crystal & space group & system & theory & remark & result & expt. \\
\hline
hexagonal niobium selenide (Nb$_{3}$Se$_{4}$) & P6$_{3}$/m & (21-30) surface plane, top layer Se, then Nb, Se, half a layer of Se, Se, Nb and Nb & r2SCAN & - & E$_{vac}$ − E$_{F}$ 4.98 eV & - \\
orthorhombic La-Pd-Au compound La$_{2}$Pd$_{3}$Au & Fmmm & - & r2SCAN & - & orbital-resolved DOS at E$_{F}$ for La 5d (eV⁻¹ per La atom) 0.62; orbital-resolved DOS at E$_{F}$ for La 4f (eV⁻¹ per La atom) 0.060; orbital-resolved DOS at E$_{F}$ for Pd 4d (eV⁻¹ per Pd atom) 0.20; orbital-resolved DOS at E$_{F}$ for Au 5d (eV⁻¹ per Au atom) 0.087 & - \\
tetragonal Ba-Ir compound Ba$_{4}$Ir & I4$_{1}$/amd & - & r2SCAN & - & product of resistivity and electron mean free path along the least favourable axis 42.8 ×10⁻¹⁶ Ω m²; transport spin polarization -4 % & - \\
hexagonal Y-Mg-Zn-Al compound Y$_{3}$Mg$_{3}$Zn$_{2}$Al & P-62m & - & r2SCAN & - & real part ε$_{1}$ of the complex permittivity for 633 nm light -7.3; Im(ε) at 633 nm 23 & - \\
orthorhombic Ti-Ni-Pd compound Ti$_{3}$NiPd$_{2}$ & Cmmm & - & r2SCAN & - & Ti 3d orbital occupancy per atom 2.9; occupied Ti 3d band center relative to the Fermi level -1.85 eV; Ni 3d orbital occupancy per atom 8.8; occupied Ni 3d band center relative to the Fermi level -2.26 eV; Pd 4d orbital occupancy per atom 9.2; occupied Pd 4d band center relative to the Fermi level -3.93 eV & - \\
rhombohedral Al$_{2}$O$_{3}$(0001) with a rhombohedral BaSiF$_{6}$(11-20) overlayer & - & - & r2SCAN+rVV10 & - & interfacial work of separation 0.874 J/m2; shortest interfacial contact distance 1.79 Å; interface dipole potential step ΔV 1.06 eV & - \\
rhombohedral lanthanum rhodium fluoride (LaRhF$_{6}$) & R-3 & - & HSE06 & - & computed energy gap 4.52 eV & - \\
trigonal copper iron fluoride (Cu$_{2}$FeF$_{9}$) & P-3m1 & - & r2SCAN+U and HSE06 & - & wavenumber ν̃ of the most intense IR line 559 cm⁻¹; integrated molar absorption coefficient of the strongest IR band 3300 km/mol; sum of IR intensities 6116 km/mol; wavenumber of the highest-lying longitudinal polar phonon 686 cm⁻¹ & - \\
tetragonal Ca-Cr-Rh compound CaCrRh$_{2}$ & P4/mmm & at a pressure of 3 GPa & r2SCAN & - & volume per atom 16.0 Å³ per atom & - \\
SnGeS3 & P21/c & - & r2SCAN + spin-orbit coupling & - & undoped electrical conductivity over relaxation time at 900 K 0.00027 ×10¹⁸ per Ω m s & - \\
Ca3Pt4Al7 & C2/m & - & r2SCAN & - & real part ε$_{1}$ of the complex permittivity for 633 nm light -11; Im(ε) at 633 nm 17 & - \\
spinel Y$_{2}$ZnSe$_{4}$ & - & - & r2SCAN+rVV10 & - & B$_{0}$ 63 GPa & - \\
C11H6ClMnO4S & P-1 & - & r2SCAN+rVV10 & - & hole effective mass along a direction 15° from [111] 48 m_e & - \\
cubic Li-Ag-Sn compound Li$_{2}$AgSn & Fm-3m & - & r2SCAN & - & unscreened Drude ħω_p 7.17 eV; ħω of the lowest plasmon 12.21 eV; negative of the ratio of the real to the imaginary part of the permittivity at 633 nm 0.16; solar-weighted absorptance of an optically thick sample 30 %; VLT (10 nm film) 25 %; average interband dielectric loss factor ε″ over the 800–2500 nm band 15 & - \\
cubic KClO$_{4}$ & F-43m & - & HSE06 & - & volume per atom 18.1 Å³ per atom & volume = 17.37 Å³/atom (diffraction) \\
triclinic C$_{18}$H$_{14}$F$_{2}$N$_{2}$Si & P-1 & - & r2SCAN+rVV10 & - & N 2p orbital occupancy per atom 3.2; centroid of the occupied N 2p PDOS (E$_{VBM}$ = 0) -4.36 eV; H 1s orbital occupancy per atom 0.7; centroid of the occupied H 1s PDOS (E$_{VBM}$ = 0) -5.35 eV; Si 3p orbital occupancy per atom 1.2; centroid of the occupied Si 3p PDOS (E$_{VBM}$ = 0) -4.75 eV & - \\
orthorhombic Hf$_{2}$TiCN$_{2}$ & Imm2 & - & PBEsol & - & lowest optical-branch frequency at the BZ center (negative for an imaginary mode) 145.8 cm⁻¹; electron-phonon coupling constant λ 0.523; electron mean free path at 300 K 6.394 nm & - \\
Ba3Si3ON5Cl & Cc & - & r2SCAN & - & formation energy per atom -1.78 eV/atom & - \\
cubic rubidium thallium aluminum fluoride (Rb$_{2}$TlAlF$_{6}$) & Fm-3m & - & r2SCAN & - & distance between the nearest aluminum and fluorine atoms 1.81 Å; distance between the nearest thallium and fluorine atoms 2.63 Å; distance between the nearest rubidium and fluorine atoms 3.17 Å & - \\
beta-TeO$_{3}$ & - & (0001) in-plane biaxial strain of -3% & PBEsol & doubtful: two programs disagree under PBEsol & mean in-plane stress (negative in compression) -4.531 GPa & - \\
RbLi3Se2 & #12 & - & r2SCAN+rVV10 & - & G 14 GPa; modulus of elasticity in tension 36 GPa & - \\
orthorhombic Ba$_{4}$LuSbO$_{8}$ & Cmmm & - & r2SCAN & - & lutetium electric field gradient (V$_{zz}$) -15.3 ×10²¹ V/m²; electric field gradient asymmetry η at the lutetium nucleus 0.18; absolute value of the nuclear quadrupole coupling constant of lutetium 1288 MHz; highest NQR transition frequency for Lu 275 MHz; antimony electric field gradient (V$_{zz}$) 0.72 ×10²¹ V/m²; electric field gradient asymmetry η at the antimony nucleus 0.87 & - \\
tetragonal Sc-Ni-Al compound ScNi$_{2}$Al$_{5}$ & I4/mmm & - & r2SCAN & - & real part ε$_{1}$ of the complex permittivity for 633 nm light 1.2; Im(ε) at 633 nm 19 & - \\
triclinic Na$_{2}$C$_{6}$O$_{4}$Br$_{2}$·4H$_{2}$O & P-1 & free holes & HSE06 + spin-orbit coupling & - & S (300 K, doping 1e+18 cm⁻³) 693 μV K⁻¹; S (300 K, doping 1e+19 cm⁻³) 495 μV K⁻¹; S (300 K, doping 1e+20 cm⁻³) 295 μV K⁻¹; S (300 K, doping 1e+21 cm⁻³) 79 μV K⁻¹ & - \\
orthorhombic Ca-Ru-Ga compound Ca$_{2}$RuGa$_{2}$ & Immm & - & r2SCAN & - & DOS at E$_{F}$ 0.52 per eV per atom & - \\
orthorhombic Au-In-Sn compound Au$_{2}$InSn$_{3}$ & Ibam & - & r2SCAN & - & unscreened Drude ħω_p 5.56 eV; lowest bare plasma energy over all polarisations 5.30 eV; ħω of the lowest plasmon 11.93 eV; negative of the ratio of the real to the imaginary part of the permittivity at 633 nm 0.88; solar-weighted absorptance of an optically thick sample 25 %; VLT (10 nm film) 21 % & - \\
C15 LuFe$_{2}$ & Fd-3m & - & PBEsol & - & length of lattice vector a 7.002 Å & a = 7.217 Å (MgCu2 type) \\
yellow-phase CsSnI$_{3}$ & - & - & r2SCAN+rVV10 & - & C11 21.6 GPa; C12 12.8 GPa; C13 11.9 GPa; C22 24.9 GPa; C23 11.3 GPa; C33 27.1 GPa & - \\
LaCuGeN & P4/nmm & - & r2SCAN & - & volume per atom 16.6 Å³ per atom & - \\
LaAg3Au & P21/m & - & r2SCAN & - & hyperbolic spectral bandwidth Δ(ħω) 0.00 eV; average interband dielectric loss factor ε″ over the 800–2500 nm band 40 & - \\
MgNiCu2 & P4/mmm & - & r2SCAN & - & interband imaginary permittivity ε″ at 0.5 eV 49; interband imaginary permittivity ε″ at 0.75 eV 43; interband imaginary permittivity ε″ at 1 eV 35; interband imaginary permittivity ε″ at 1.25 eV 28; interband imaginary permittivity ε″ at 1.5 eV 23; interband imaginary permittivity ε″ at 2 eV 19 & - \\
LaO(NO3) & Pcca & - & r2SCAN+rVV10 & - & computed energy gap 3.34 eV & - \\